Computed values

Mg₃Mn₃O₄(BO₃)₂ (P1, No. 1) by r²SCAN+U → stiffness coefficient c45 1.2 GPa, stiffness coefficient c46 3.0 GPa, stiffness coefficient c56 9.3 GPa
benitoite-type BaSi₄O₉, silicon-site aluminum (AlSi), site 2c at 1/3 2/3 0, in the growth that favours it most by r²SCAN with HSE06 band edges (remark: further charges may be stable) → energy of formation for net charge 0 with the electron chemical potential at the VBM 1.38 eV, energy of formation for net charge -1 with the electron chemical potential at the VBM 2.86 eV
gold (Fm3̄m, No. 225), +0.75% uniaxial strain along [111] by DFT-LDA → calculated band gap E_g 0.00 eV; vs measured: unstrained Au (Fm-3m): band gap = 0 eV (a metal, no gap)
Sr₃Mn₂Cu₂Sb₄ (P3̄m1, No. 164) by r²SCAN+rVV10 → Pugh's ductility index (B/G) 1.52, longitudinal sound velocity 4.16 km/s, transverse speed of sound 2.46 km/s, v_m 2.72 km/s, θ_D 272 K, κ_min 0.57 W/(m K)
CdCoBr4 (C2221) by HSE → maximum absolute local magnetic moment on Co (atomic-sphere integration) 2.62 μ_B
LaPd₂SnSb (P4/nmm, No. 129) by HSE → calculated band gap with SOC 0.00 eV
HgTa₂O₆ (P4₂/mnm, No. 136), -1.5% biaxial strain in the (001) plane by GGA-PBEsol → atomic volume 12.5 Å^3/atom
KTP-type potassium germanyl phosphate by r²SCAN → electron mass parallel to the c-axis 0.42 mₑ, effective electron mass in the b direction 0.50 mₑ, effective electron mass in the a direction 0.55 mₑ
CrB-type SrGe (Cmcm) by r²SCAN → reflectance at 450 nm 41 %, reflectance at 550 nm 44 %, reflectance at 633 nm 36 %, reflectance at 650 nm 35 %
Cu3CdMnAsO6 (C2), start: HSE06 by spin-polarised G0W0@HSE06 (with r²SCAN+U's spin-orbit coupling added) → HSE06+G0W0 band gap with spin-orbit coupling 2.37 eV, splitting between majority- and minority-spin CBMs (HSE06-based G0W0, SOC included) 0.00 eV, E(lowest empty d) − E_CBM (G₀W₀/HSE06 + SOC) 3.60 eV
ScMg2Ru (P4mm) by r²SCAN → average volume of scandium atoms by Bader partitioning 12.5 Å³, average volume of magnesium atoms by Bader partitioning 15.4 Å³, average volume of ruthenium atoms by Bader partitioning 34.4 Å³
LiSr₂B₅O₁₀ (P2₁/m, No. 11) by r²SCAN shifted to the HSE06 gap → long-wavelength limit of the optical refractive index n_∞ 1.63, high-frequency dielectric constant ε_∞ 2.66, n(589 nm) 1.64, birefringence in the long-wavelength limit 0.037, Δn at 589 nm 0.038, Abbe number V_d 78
trirutile-type nickel(II) antimonate by r²SCAN+U → m*_DOS (electrons) 0.28 mₑ, effective density of states in the conduction band at room temperature 3.8e+18 per cm³, energy distance to the next-lowest conduction band with the same spin orientation 2.12 eV, effective mass of a hole (m*_h) 13 mₑ, hole density-of-states effective mass 17 mₑ, effective density of states in the valence band at room temperature 1.7e+21 per cm³
rhodium(IV) fluoride (Fdd2, No. 43), at 300 K by r²SCAN → cubic anharmonic force as a percentage of the harmonic force at classical thermal displacements 18, four-phonon percentage of the total scattering rate of heat-carrying phonons 13, percentage of lattice thermal conductivity from wave-like tunnelling 4
SrZn₂As₂ (P3̄m1, No. 164), holes by r²SCAN + SOC (remark: The undoped crystal's own electrons and holes change the coefficient by 10 μV/K or more up to 10¹⁹ per cm³ at 900 K, and the second set's often at heavier doping and lower temperature too. Those values hang on the gap, and on giving electrons and holes the same relaxation time. r2SCAN usually makes a gap too narrow. HSE06 gives these bands a gap of 1.05 eV) → peak τ-scaled power factor σS²/τ at room temperature under the constraint abs(S) ≥ 100 μV K⁻¹ 4.4 ×10¹⁰ W/(m K² s), peak τ-scaled power factor σS²/τ at 600 K under the constraint abs(S) ≥ 100 μV K⁻¹ 14 ×10¹⁰ W/(m K² s), peak τ-scaled power factor σS²/τ at 900 K under the constraint abs(S) ≥ 100 μV K⁻¹ 31 ×10¹⁰ W/(m K² s)
CaCu₄P₂ (R3̄m, No. 166), +0.5% biaxial strain in the (0001) plane by PET-OMAD-S (machine-learned potential) → atomic volume 14.4 Å^3/atom
GeSi (C2/m) by r²SCAN → 4s-projected electron count per Ge site in the occupied bands 1.3, barycentre of the filled part of the Ge 4s band referenced to the valence band edge E_v -8.98 eV, 4p-projected electron count per Ge site in the occupied bands 2.8, barycentre of the filled part of the Ge 4p band referenced to the valence band edge E_v -3.33 eV, 3p-projected electron count per Si site in the occupied bands 2.7, barycentre of the filled part of the Si 3p band referenced to the valence band edge E_v -3.55 eV
Ag₈WSb₇Te₁₆ (R3̄m, No. 166) by r²SCAN → atomic volume 28.0 Å^3/atom
Hf3SiO8 (I-42m), Si 2p3/2 core level by HSE → BE relative to the VBM 98.66 eV
In₇GeCAs₇S₃₂ (P1, No. 1), no spin by r²SCAN+rVV10 → cohesive energy E_c 3.37 eV atom⁻¹
CsMgVI₆ (C2, No. 5) by r²SCAN+U+rVV10 → calculated lowest direct bandgap 1.04 eV, calculated band gap with SOC 0.71 eV
CaRu₆P₄ (P6̄m2, No. 187) by r²SCAN → calculated band gap E_g 0.00 eV
CuAlBPN₄ (I4̄, No. 82) by DD-r²SCANH with spin-orbit coupling → energy by which the lowest direct gap exceeds the band gap with the DD-r2SCANH functional 0.63 eV
TaFe2Pt (I-4m2) by r²SCAN → dip position in the reflection spectrum 540 nm, reflectivity at the bottom of the spectral dip 51 %
RbOsF₆ (R3̄, No. 148) by GGA-PBEsol → wavenumber of the lowest-lying optical phonon at the Brillouin zone centre (negative if imaginary) 44.92 1/cm
Sr₂Bi₂O₂Se₃ (C2/m, No. 12), vacant bismuth site (VBi), in the growth that favours it most by r²SCAN with HSE06 band edges (remark: further charges may be stable) → ΔH_f (E_F = E_VBM + E_g/2) 1.05 eV
chalcopyrite CuBSe2 (I-42d) by GGA-PBEsol → single-crystal elastic constant C33 139.7 GPa, single-crystal elastic constant C44 66.14 GPa, VRH Poisson's ratio 0.279, longitudinal sound velocity v_l (polycrystalline) 5.424 km/s, polycrystalline transverse sound velocity 3.005 km/s, Θ_D (elastic) 390.6 K
CrTi3S6 (R-3), (0001) surface, ending in Cr over 3 S by r²SCAN → work function Φ 2.98 eV
Ba₃HfRu₂O₉ (P6₃/mmc, No. 194) by r²SCAN → 2p-projected electron count per O site in the occupied bands 5.0, occupied O 2p band center relative to the Fermi level -3.96 eV
calcium magnesium dioxide (Pmmn, No. 59), +2.4% biaxial strain in the (001) plane by r²SCAN → lattice parameter a 3.224 Å, b-axis lattice constant 4.709 Å, length of lattice vector c 6.328 Å, theoretical density 3.332 g/cc, mean distance to the closest neighbouring atom 2.195 Å, shortest bond length from Ca to its first coordination sphere 2.318 Å
K₃Tl₂Br₅ (C2/m, No. 12) by r²SCAN+rVV10 → distance to the convex hull 72 meV atom⁻¹, cohesive energy E_c 2.99 eV atom⁻¹, theoretical density 4.31 g/cc, ΔH_f (incl. SOC) -1.460 eV atom⁻¹
LiNbO3-type nickel titanium trioxide by r²SCAN+U → hole eff. mass (ab plane) 5.0 mₑ, hole mass parallel to the c-axis 3.6 mₑ